Calculated properties

- Y2CTe (R3m): HSE calculated band gap 0.16 eV
- V$_{3}$Rh$_{3}$Pt$_{2}$ (Pmmm): r²SCAN electrons per atom (filled shells, V 3d) 3.8, band centre from the Fermi level (filled shells, V 3d) -2.15 eV, electrons per atom (filled shells, Rh 4d) 8.2, band centre from the Fermi level (filled shells, Rh 4d) -3.14 eV, electrons per atom (filled shells, Pt 5d) 8.8, band centre from the Fermi level (filled shells, Pt 5d) -4.32 eV
- Au$_{2}$TiAl (Fm$\bar{3}$m): EAM (force field) lowest optical phonon at the zone centre (negative if imaginary) 79.48 cm⁻¹
- triclinic C₁₃H₁₂AlCl₃N₂ (No. 2): r2SCAN+rVV10 shifted to the HSE06 gap onset of direct absorption at 1 per μm 4.01 eV, calculated onset above band gap 0.00 eV, onset of direct absorption at 10 per μm 4.08 eV, direct absorption at 589 nm 0.00 per μm, efficiency of an ideal solar cell 0.5 μm thick by direct absorption 0.0 %
- Co(SO$_{4}$)F (P$\bar{1}$): r2SCAN+U shifted to the HSE06 gap refractive index at long wavelengths 1.90, electronic permittivity 3.61, refractive index at 589 nm 2.05, birefringence at long wavelengths 0.144, birefringence at 589 nm 0.223, onset of direct absorption at 1 per μm 2.87 eV
- K$_{2}$SiN$_{2}$ (Ibam): r2SCAN shifted to the HSE06 gap onset of direct absorption at 1 per μm 4.52 eV, calculated onset above band gap 1.31 eV, onset of direct absorption at 10 per μm 5.05 eV, direct absorption at 589 nm 0.00 per μm, efficiency of an ideal solar cell 0.5 μm thick by direct absorption 0.0 %
- MgAu$_{8}$Al$_{2}$ (C2/m): HSE density of states within about 0.4 eV of the Fermi level 0.200 states/eV per atom
- CaGa$_{2}$S$_{4}$ (calcium thiogallate) (Fddd): r2SCAN shifted to the HSE06 gap refractive index at 589 nm (along a) 2.45, refractive index at 589 nm (along b) 2.33, refractive index at 589 nm (along c) 2.28
- NH$_{4}$NaS (R$\bar{3}$m): r2SCAN+rVV10 energy above hull 17 meV/atom, cohesive energy 3.17 eV/atom, density 1.41 g/cm³
- InAl$_{3}$BP$_{5}$ (R3m): HSE calculated smallest direct gap 1.000 eV, hole mass (harmonic mean over directions) 0.351 m_e
- Hf$_{2}$Fe$_{2}$Co$_{5}$ (Fmmm): r2SCAN+SOC orbital moments (spins along c, Hf) -0.024 μB, orbital moments (spins along c, Fe) 0.058 μB, orbital moments (spins along a, Fe) 0.062 μB
- V2FeB2 (P4/mbm): r²SCAN mean interband ε2 from 800 to 2500 nm 42
- pyrochlore Mn$_{2}$In$_{2}$O$_{7}$: r2SCAN+U bulk modulus 219 GPa [measured: bulk modulus = 240 GPa (powder, high-pressure X-ray diffraction)]
- Mn$_{2}$PuO$_{6}$ (Pnnm): r2SCAN+U hole mass (along a) 0.30 m_e, hole mass (along b) 1.3 m_e, hole mass (along c) 6.1 m_e
- GaTe (gallium telluride) (R3m): r2SCAN+rVV10 (remark: without LO-TO splitting) highest zone-center phonon 287 cm-1 [measured: GaTe (monoclinic layered, C2/m): highest zone-centre phonon = 280 cm⁻¹ (300 K, Raman spectroscopy)]
- LiGaMo2O8 (P-1), electrons: HSE06+SOC (remark: The electrons are so heavy that they may hop rather than move in bands, which the calculation assumes) Seebeck coefficient at 300 K (doping 1e+18 per cm³) -744 μV/K, Seebeck coefficient at 300 K (doping 1e+19 per cm³) -545 μV/K, Seebeck coefficient at 300 K (doping 1e+20 per cm³) -347 μV/K, Seebeck coefficient at 300 K (doping 1e+21 per cm³) -151 μV/K
- Na$_{2}$CdSnCl$_{6}$ (R3), neutral V$_{Na}$ center (site 2 of 2), 40-atom supercell, referenced to the pure elements: HSE (remark: doubtful: it includes the strain energy of another functional's geometry) formation energy 4.17 eV
- quartz (silica) (P3$_{2}$21), (V$_{O}$ + As$_{Si}$) complex: PBE0 binding energy (positive if they attract) (As_Si(0) + v_O(0) → As_Si–v_O(0)) 2.25 eV, binding energy (positive if they attract) (As_Si(-1) + v_O(0) → As_Si–v_O(-1)) 1.19 eV
- Ti$_{2}$W$_{3}$C$_{2}$N$_{3}$ (P$\bar{6}$m2): MACE-MPA-0 (machine-learned potential) lowest optical phonon at the zone centre (negative if imaginary) 51.78 cm⁻¹
- ordered PbHgSe$_{1.5}$Te$_{0.5}$ (R3m): GGA-PBEsol (remark: without LO-TO splitting) highest zone-center phonon 167 cm-1
- ordered In$_{0.5}$Al$_{0.5}$O (Cm): MACE-MPA-0 (machine-learned potential) volume 18.1 Å³/atom
- K$_{2}$SnCd$_{2}$Te$_{4}$ (C2/m): GGA-PBEsol static dielectric constant 24.9
- ordered InSe$_{0.5}$S$_{0.5}$ (P3m1): optB86b-vdW magnetic moment 0.00 μB/atom
- VFeIrGa (F$\bar{4}$3m): r²SCAN states at the Fermi level 0.37 per eV per atom